Computed values

beta-NbPd₃ was studied in r2SCAN, where its modulus of rigidity equals 84.5 GPa, its tensile modulus equals 224 GPa, its Poisson's ratio equals 0.33, its ρ equals 11.2 g cm⁻³, its K equals 216 GPa and its universal elastic anisotropy (AU) equals 0.18.
Within r²SCAN+rVV10 with HSE06 band edges, Sb on the Ge site in cubic K₄GeSe₄ (P4̄3n) (crystallographic site 6c, frac. coords. [0.25, 0.5, 0]) is found to have a PL FWHM (300 K, electron capture, initial charge +1) of 0.47 eV.
tetragonal MgCrRh₆ (P4/mmm) was studied in r2SCAN, where its magnetic ordering temperature in the mean-field approximation equals 602 K.
Within r2SCAN, the (1 0 0) face of alpha-VIr (Cmmm) is found to have a γ_surf of 2.98 J/m².
NiSbBO5 (C2/c) was studied in r²SCAN+U shifted to the HSE06 gap, where its n(589 nm) at 12° from c equals 1.87, its nb(589 nm) equals 1.96 and its principal refractive index at 589 nm (37° from a) equals 1.96.
Within r²SCAN with HSE06 band edges, Ta vacancy in Sr2GaTaO6 (I4/m) is found to have a no. of unpaired electrons for defect charge +2 of 1, a no. of unpaired electrons for defect charge +1 of 0.00, a no. of unpaired electrons for defect charge 0 of 1, a no. of unpaired electrons for defect charge -1 of 0.00, a no. of unpaired electrons for defect charge -4 of 1 and a no. of unpaired electrons for defect charge -5 of 0.00.
Within r2SCAN, rhombohedral Rb₂Ca(SeO₃)₂ (R3̄m) is found to have an electron effective mass in the ab plane of 1.6 m0 and a me* along c of 10 m0.
Within r2SCAN, the (1 1 0) face of tetragonal beryllium sulfide (P4₂/mnm) (terminated by a half layer of Be₂S₂, with Be beneath, from the bulk band edges) is found to have a valence band maximum below the vacuum level of 6.66 eV.
Within r2SCAN, hexagonal ZrTi₂ (P6/mmm) is found to have a mean atomic volume of 19.6 Å³ per atom.
Within r2SCAN, C15 CaPd2 (Fd-3m) is found to have an interband contribution to ε2 at 0.5 eV of 30, an interband contribution to ε2 at 0.75 eV of 40, an interband contribution to ε2 at 1 eV of 37, an interband contribution to ε2 at 1.25 eV of 36, an interband contribution to ε2 at 1.5 eV of 34 and an interband contribution to ε2 at 2 eV of 14.
Experimentally, K3Ta2AsS11 (Cc) has a volume of 24.22 Å³/atom (100 K, diffraction). Within r²SCANh, K3Ta2AsS11 (Cc) is found to have a mean atomic volume of 25.5 Å³ per atom.
YZnAlGe2 (P3m1) was studied in r2SCAN, where its principal EFG component Vzz at the Al site equals -0.54 ×10²¹ V/m², its asymmetry parameter of the electric field gradient at Al equals 0.00, its Al NQCC (absolute value) equals 1.92 MHz and its highest Al NQR frequency equals 0.577 MHz.
Within r2SCAN, tetragonal Tb₂Pd₂Pb (P4/mbm) is found to have a modulus of rigidity of 32.5 GPa, a tensile modulus of 87.0 GPa, a Poisson's ratio of 0.34, a ρ of 10.9 g cm⁻³, a K of 91.1 GPa and a universal elastic anisotropy (AU) of 0.05.
Within sX-LDA, orthorhombic ScPb₂TaO₆ (Amm2) is found to have a calculated band gap Eg of 3.57 eV.
Within r²SCAN+rVV10, BiOF(001) (P4/nmm)/MgS(100) (Fm3̄m) is found to have a W_sep of 1.17 J/m², a shortest film–substrate distance of 2.06 Å and an interfacial dipole energy of -0.727 eV.
Within r²SCAN+rVV10 with HSE06 band edges, Te on the Sb site in triclinic Sb₂S₆O₂₁ (P1̄) (2i position, fractional coordinates 0.24, 0.08, 0.74) is found to have a no-phonon line energy for hole trapping by the defect in charge state 0 of 3.15 eV, a Franck–Condon shift for hole capture at charge 0 of 2.31 eV, an average vibrational quantum for hole capture by a center of charge 0 of 45 meV and a classical energy barrier for hole capture by multiphonon emission at charge 0 of 0.08 eV.
orthorhombic VRh (Cmmm) (+4.5% biaxial strain in (100), no Poisson relaxation) was studied in PBEsol, where its DOS within ~0.2 eV of EF equals 0.854 states/eV per atom, its average vF equals 2.315 10⁵ m/s, its total energy per atom referenced to zero strain equals 81.39 meV atom⁻¹ and its avg. in-plane stress (+ = tension) equals 19.77 GPa.
triclinic C₁₉H₁₅BrN₂O (P1̄) was studied in r²SCAN+rVV10, where its n(N 2p) per atom summed over filled states equals 3.8, its occupied N 2p band center relative to the valence band maximum equals -5.43 eV, its n(Br 4p) per atom summed over filled states equals 5.0 and its occupied Br 4p band center relative to the valence band maximum equals -3.20 eV.
Within r²SCAN+rVV10 with HSE06 band edges, Fm-3m NaCl(100) on P21/c TaON(111) is found to have a valence band offset (NaCl relative to TaON) of -1.12 eV and a conduction band offset (NaCl relative to TaON) of 2.49 eV.
monoclinic Sr₄ZrN₄ (P2₁/c) (spin polarization neglected) was studied in r2SCAN, where its formation energy per atom equals -1.13 eV/atom.
Within r2SCAN, orthorhombic Zr₅CoPt₂ (Pbam) is found to have an interband contribution to ε2 at 3 eV of 15 and an interband contribution to ε2 at 5 eV of 9.5.
Measurements on BaSnO3 (perovskite, Pm-3m) find a band gap of 3.1 eV. rhombohedral barium stannate (R3̄m) was studied in HSE06, where its calculated band gap Eg equals 3.99 eV.
rhombohedral RbEuO₂ (R3̄m) was studied in r2SCAN, where its distance to the convex hull equals 0.0 meV atom⁻¹, its cohesive energy equals 4.66 eV/atom and its ρ equals 6.22 g cm⁻³.
monoclinic CaAsP (Pm) (at T = 600 K) was studied in r2SCAN, where its cubic anharmonicity of the forces at classical thermal amplitudes as a percentage of the harmonic term equals 28, its percentage share of four-phonon interactions in the scattering of heat-conducting phonons equals 10 and its percentage contribution of tunneling to thermal conductivity equals 8.